## K3TmBi2S6 (potassium thulium bismuth sulfide) (space group No. 12)
r²SCAN+rVV10 results
potassium 3p occupation number per atom: 6.0
occupied K 3p band centre relative to the VBM: -13.06 eV
thulium 5d occupation number per atom: 1.8
bismuth 6s occupation number per atom: 2.0
occupied Bi 6s band centre relative to the VBM: -9.46 eV
bismuth 6p occupation number per atom: 2.1

## LiNb3O8 (lithium niobium oxide) (space group No. 15)
HSE06+BSE results
E_b^exc of the direct-exciton ground state: 0.510 eV
index of refraction n at a wavelength of 589 nm accounting for electron-hole attraction: 2.457

## ordered AgGaTe0.5Se1.5 (space group No. 5), Ga on the Ag site
r²SCAN+rVV10 with HSE06 band edges results
remark: further charges may be stable
trap level E_t − E_v (+2/0): 0.82 eV
trap depth E_c − E_t (+2/0): 0.54 eV

## Zr4CuSnC2 (zirconium copper tin carbide) (space group No. 187)
r²SCAN results
principal component of the electric field gradient at the copper site: -2.14 ×10²¹ V/m²
electric field gradient asymmetry η at the copper nucleus: 0.00
abs(C_Q) for Cu: 11.4 MHz
Cu NQR frequency ν_NQR (highest line): 5.70 MHz
principal component of the electric field gradient at the tin site: -31.0 ×10²¹ V/m²
electric field gradient asymmetry η at the tin nucleus: 0.00

## CsPbCO3F (space group P-6m2)
GGA-PBEsol results
volume: 18 Å3/atom
experiment: volume = 18.35 Å³/atom (293 K, diffraction)

## Ca5P8 (calcium phosphide) (space group No. 12)
r²SCAN results
α_a (300 K): 12.0 ppm/K
axial thermal expansivity (1/b)(db/dT) at 300 K: 10.2 ppm/K
c-axis CTE at 300 K: 15.3 ppm/K

## Hg2ZnSe2Te (space group No. 119)
LDA results
remark: without LO-TO splitting
highest phonon wavenumber at q = 0 (without LO–TO splitting): 200 cm⁻¹

## Ba3MgSb2O9 (space group No. 194)
r²SCAN results
Froehlich coupling parameter of the electron polaron: 2.33
polaron binding energy E_pol (electron): 121 meV
electron effective mass including polaronic renormalisation: 0.65 m0
Frohlich coupling strength for holes: 4.58
hole polaron stabilization energy: 247 meV
m* (hole polaron): 5.3 m0

## Ge-I, Bi at a substitutional site
HSE results
μ_spin(q = +1): 0 μB

## 6H-BaCrO3 (space group P63/mmc)
r²SCAN+U results
barium 5p occupation number per atom: 5.9
band center ε_5p − E_F of occupied Ba states: -10.98 eV
chromium 3d occupation number per atom: 4.0
band center ε_3d − E_F of occupied Cr states: -3.32 eV
oxygen 2p occupation number per atom: 5.0
band center ε_2p − E_F of occupied O states: -3.03 eV

## Cs2Cu3ZrF12 (space group R-3m)
r²SCAN results
magnetic moment per atom: 0.1 μB/atom

## PdSiTe4 (space group Cmc21)
r²SCAN+rVV10 results
Drude plasma energy ħΩ_p: 1.47 eV
r.m.s. Fermi speed: 2.79 ×10⁵ m/s
resistivity–mean free path product (ρλ): 72.4 ×10⁻¹⁶ Ω m²
minimum plasma frequency: 1.18 eV
largest intraband plasma frequency: 1.85 eV
resistivity × MFP along the best axis: 52.5 ×10⁻¹⁶ Ω m²

## La6SbAs3P2 (space group C2/m)
r²SCAN+rVV10 results
average Bader volume of La: 23.1 Å3
average Bader volume of Sb: 41.1 Å3
average Bader volume of As: 36.0 Å3
average Bader volume of P: 34.6 Å3

## Co2N (cobalt nitride) (space group No. 60)
r²SCAN results
Fermi-level DOS projected onto Co 3d orbitals (per eV per Co atom): 0.99
Fermi-level DOS projected onto N 2p orbitals (per eV per N atom): 0.18

## Cs3Ba4(CO3)3F5 (space group No. 186)
HSE results
electronic part of the relative permittivity (ε_el): 2.47
real part of the refractive index: 1.57
refractive index anisotropy (Δn): 0.020
reflectance in the transparent region below the gap: 0.049
electronic polarizability α_e: 34.4 Å³ per formula unit

## Ca4Ir6O19 (space group I23)
r²SCAN results
calculated density: 7.19 g cm⁻³
E_hull (compound itself excluded from the hull): 36 meV atom⁻¹
cohesive energy of the solid: 5.15 eV atom⁻¹
density of states at the Fermi level: 0.19 per eV per atom